Simulation summary

We ran r²SCAN+rVV10 with HSE06 band edges on substitutional Eu on the Zn site in tetragonal zinc tin antimonide (ZnSnSb2) (space group I-42d, tetragonal) (defect formation energy minimized over growth conditions) and found that its formation energy in the +1 charge state with the Fermi level at the valence band maximum is 2.07 eV, its formation energy in the 0 charge state with the Fermi level at the valence band maximum is 1.95 eV, its formation energy in the -1 charge state with the Fermi level at the valence band maximum is 2.87 eV and its formation energy in the -2 charge state with the Fermi level at the valence band maximum is 3.57 eV.
When substitutional W on the Nb site in monoclinic Sr4AlNbO8 (space group P21/c, monoclinic) is calculated with r²SCAN with HSE06 band edges, the no. of unpaired e⁻ (charge +1) is 0.00 and the no. of unpaired e⁻ (charge 0) is 1.
We ran r²SCAN-L on orthorhombic CrIn2SbO8 (space group Cmmm, orthorhombic) (remark: doubtful: the gap is so narrow that the bands may be inverted) and found that its m_h* (harmonic average over directions) is 1.915 mₑ.
When Sc3In2GaN6 (space group P3m1) (+2.25% shear strain between [1-100] and [0001]) is calculated with LC-ωPBE, the computed energy gap is 7.29 eV.
We ran r2SCAN on tetragonal MgAgAu2 (space group I-4m2, tetragonal) and found that its mean net atomic charge of Mg from Bader analysis is 1.63 e, its mean net atomic charge of Ag from Bader analysis is -0.12 e and its mean net atomic charge of Au from Bader analysis is -0.75 e.
When Cr2CoIr8 (space group C2/m) is calculated with r2SCAN, the d_NN(Cr–Ir) is 2.63 Å, the shortest Ir–Ir bond length is 2.66 Å and the d_NN(Co–Ir) is 2.68 Å.
When orthorhombic Fe2SnP (space group Pmmn, orthorhombic) is calculated with r2SCAN, the net magnetization is 0.00 μB/atom.
When interstitial O in Sc2W3O12 (space group Pbcn) is calculated with r²SCAN with HSE06 band edges (remark: further charges may be stable), the no-phonon line energy for hole trapping by the defect in charge state -2 is 3.00 eV, the E_rel (h⁺ capture at q = -2) is 1.36 eV, the average phonon energy for hole capture in charge state -2 is 40 meV, the lower bound on the Huang–Rhys factor S for hole capture in charge state -2 is 34.1, the ΔE_b (classical, nonradiative hole capture, q = -2) is 0.50 eV and the photoluminescence peak energy for radiative recombination of a valence-band hole with the defect in charge state -2 is 1.64 eV.
When monoclinic K2PbHfTe4 (space group P2/m, monoclinic) (P = 0.5 GPa) is calculated with HSE06, the d_max from Hf to its first coordination shell is 2.959 Å and the volumetric strain is -1.685 %.
We ran r²SCAN + spin-orbit coupling on p-type transport in monoclinic Mg3Al14O24 (space group Cm, monoclinic) (remark: The holes are so heavy that they may hop rather than move in bands, which the calculation assumes) and found that its absolute Seebeck coefficient S(T = 600 K) at doping level N = 1e+18 cm⁻³ is 745 μV/K, its absolute Seebeck coefficient S(T = 600 K) at doping level N = 1e+19 cm⁻³ is 547 μV/K, its absolute Seebeck coefficient S(T = 600 K) at doping level N = 1e+20 cm⁻³ is 347 μV/K and its absolute Seebeck coefficient S(T = 600 K) at doping level N = 1e+21 cm⁻³ is 136 μV/K.
We ran r²SCAN+SOC on substitutional As on the Bi site in tetragonal Sc5SnBi4 (space group I4/m, tetragonal) (sublattice concentration 1/12) (remark: doubtful: it includes the strain energy of another functional's geometry) and found that its energy of substitution is -1.28 eV.
When PdPt5 (space group P4/mmm) is calculated with r2SCAN, the σ_abs/V for a small spherical nanoparticle in water at λ = 400–700 nm is 11 μm²/μm³ and the σ_abs/V for a small spherical nanoparticle in water at λ = 700–1350 nm is 1.9 μm²/μm³.
Experiment gives Zr2N2S (P63/mmc) a volume of 14.47 Å³/atom (diffraction). We ran r²SCAN+rVV10 on β-Zr2N2S and found that its V/N is 14.5 Å^3/atom.
We ran r²SCAN + spin-orbit coupling on electrons in K2PdSe2 (space group Immm) (remark: The undoped crystal's own electrons and holes change the coefficient by 10 μV/K or more up to 10¹⁸ per cm³ at 900 K, and the second set's often at heavier doping and lower temperature too. Those values hang on the gap, and on giving electrons and holes the same relaxation time. r2SCAN usually makes a gap too narrow. HSE06 gives these bands a gap of 1.62 eV) and found that its absolute Seebeck coefficient S(T = 300 K) at doping level N = 1e+18 cm⁻³ is -610 μV/K, its absolute Seebeck coefficient S(T = 300 K) at doping level N = 1e+19 cm⁻³ is -412 μV/K, its absolute Seebeck coefficient S(T = 300 K) at doping level N = 1e+20 cm⁻³ is -217 μV/K and its absolute Seebeck coefficient S(T = 300 K) at doping level N = 1e+21 cm⁻³ is -51 μV/K.
We ran r²SCAN+rVV10 with HSE06 band edges on substitutional vanadium on the Sn site in tetragonal MgIn2SnAs4 (space group I-42m, tetragonal) and found that its no-phonon line energy for hole trapping by the defect in charge state -1 is 0.53 eV, its E_rel (h⁺ capture at q = -1) is 0.12 eV, its average phonon energy for hole capture in charge state -1 is 26 meV, its lower bound on the Huang–Rhys factor S for hole capture in charge state -1 is 4.5, its ΔE_b (classical, nonradiative hole capture, q = -1) is 0.37 eV and its photoluminescence peak energy for radiative recombination of a valence-band hole with the defect in charge state -1 is 0.41 eV.
When rhombohedral BaGa (space group R-3m, rhombohedral) is calculated with r²SCAN+rVV10 (remark: metallic, and in good metals electrons carry most of the heat), the PBEsol Wiedemann-Franz electronic thermal conductivity κ_el at 300 K is 8.1 W/mK, the bulk modulus divided by modulus of rigidity is 2.12, the longitudinal acoustic velocity is 2.73 km s⁻¹, the transverse sound velocity is 1.47 km s⁻¹, the average speed of sound is 1.64 km s⁻¹, the Debye characteristic temperature is 144 K and the minimum lattice thermal conductivity κ_min is 0.28 W/mK.